Crystal, Space group, Case, Functional, Result, lab value
Ba2MgS2Br2, No. 139, (001) in-plane biaxial strain of +3.6%, DFT (r2SCAN), computed Eg 3.2 eV, -
SrSi2, No. 186, -, PET-MAD-S 1.6 (machine-learned potential), C44 38.94 GPa; Hill-averaged Poisson ratio 0.226; longitudinal sound speed in the polycrystalline material 5.733 km s⁻¹; polycrystalline shear wave velocity 3.411 km s⁻¹; ΘD (elastic) 387.7 K, "SrSi2 (P4332): Debye temperature 380 K (polycrystal, from elastic constants, quoted from Hashimoto et al.)"